DFT results

PET-OMat-S (machine-learned potential) gives barium antimonide (BaSb2) (C2/m) a volume of 37 Å³/atom. In experiments on BaSb2 (P21/m), the volume is 35.13 Å³/atom (diffraction).